Simulation summary

revPBE predicts that rock-salt YSb in Fm-3m has a cell parameter a of 6.247 Å. As measured, YSb (Fm-3m) has a = 6.165 Å (diffraction).

DFT (r2SCAN) gives AgYSr2S4 in P2/m, #10 an effective mass of holes in the b direction of 0.40 m0, a hole effective mass along [101] of 0.71 m0 and an effective hole mass 2° away from the [10−1] direction of 5.4 m0.

DFT (r2SCAN) gives CuNaSe in Pnma, #62 a ΔHf of -0.71 eV per atom.

r2SCAN, against HSE06's band edges gives an interstitial H atom (H_i) in rocksalt strontium oxide a donor ionization energy ΔED from the conduction band edge of 1.42 eV, an acceptor level above the VBM of 3.38 eV, a trap depth of the deepest defect level, relative to the nearest band edge of 1.42 eV and a formation energy of H_i⁺ at the VBM relative to H2 gas of -1.28 eV.

DFT (r2SCAN) gives Al3Au4MgSr2 in P-4m2, #115 a principal EFG component Vzz at the Sr site of 1.80 ×10²¹ V/m², a ηQ(Sr) of 0.54, an absolute value of the nuclear quadrupole coupling constant of strontium of 13.3 MHz, a highest nuclear quadrupole resonance frequency of strontium of 2.16 MHz, a principal EFG component Vzz at the Mg site of 1.20 ×10²¹ V/m² and a ηQ(Mg) of 0.00.

HSE06+SOC gives free carriers (electrons) in SnTeSe4 in C2/m, #12 a Seebeck coefficient at 900 K and a carrier concentration of 1e+18 cm⁻³ of -112 μV/K, a Seebeck coefficient at 900 K and a carrier concentration of 1e+19 cm⁻³ of -287 μV/K, a Seebeck coefficient at 900 K and a carrier concentration of 1e+20 cm⁻³ of -236 μV/K and a Seebeck coefficient at 900 K and a carrier concentration of 1e+21 cm⁻³ of -84 μV/K.

r2SCAN+U+rVV10 gives (NH3OH)2TiF6·2H2O in P21/c, #14 a volume per atom of 8.3 Å3/atom. In the lab, (NH3OH)2TiF6·2H2O (P21/c) shows a volume of 8.71 Å³/atom (diffraction).

rVV10 gives Fe2Ga2S5 in P-3m1 (+1.2% uniaxial strain along [11-20]) (remark: not the ground state) a frequency of the lowest Γ-point optical mode (negative values denote imaginary frequencies) of 34.81 1/cm.

BEEF-vdW predicts that the (100) surface of AgCoY4 in C2/c, #15 (8.1 Å slab) has a computed band-gap energy of 0.00 eV.

DFT (r2SCAN) predicts that Sn2AuIr in P-3m1, #164 has a total DOS at the Fermi energy calculated with SOC of 0.39 per eV per atom.

DFT (r2SCAN) gives lithium metasilicate in Cmc21, #36 a ΔHf of -2.73 eV per atom. Experimentally, it has a formation enthalpy of -1648.1 kJ/mol (298 K).

r2SCAN+U predicts that MgFe2O3 in P-1 has a shear modulus of 84 GPa and an E of 217 GPa.

r2SCAN with HSE06 band edges predicts that substitutional Al on the Ge site (Al_Ge) in SrLi2GeS4 in I-42m, #121 has an acceptor ionization energy (-1/0) of 0.68 eV and a (-1/0) acceptor level below the conduction band of 2.56 eV.

r2SCAN+U gives Mn3VP6O24 in R3, #146 a principal EFG component Vzz at the V site of -0.16 ×10²¹ V/m², a ηQ(V) of 0.03, an absolute value of the nuclear quadrupole coupling constant of vanadium of 0.197 MHz and a highest nuclear quadrupole resonance frequency of vanadium of 0.042 MHz.

DFT (r2SCAN) predicts that Y2SiO4S in Pbcm, #57 has a computed band-gap energy of 3.02 eV.

DFT (r2SCAN) gives Al4NiCo3 in P4/mmm, #123 a shear modulus of 117 GPa, an E of 289 GPa, a Poisson ratio of 0.23, a mass per unit volume of 6.20 g/cm3, a bulk modulus of 178 GPa and a Ranganathan–Ostoja-Starzewski anisotropy index of 0.50.